Formula; Symmetry; System; Method; Remark; Result; lab value
zinc blende BP; F-43m; under 10 GPa pressure; DFT-PBE; without LO-TO splitting; highest zone-center phonon 845 cm-1; BP (zinc blende, F-43m) at ambient pressure: highest zone-centre phonon 794 cm⁻¹ (300 K, Raman scattering)
Ba2CuO2I; I4/mmm; -; r²SCAN+rVV10; -; formation energy -2.13 eV/atom; -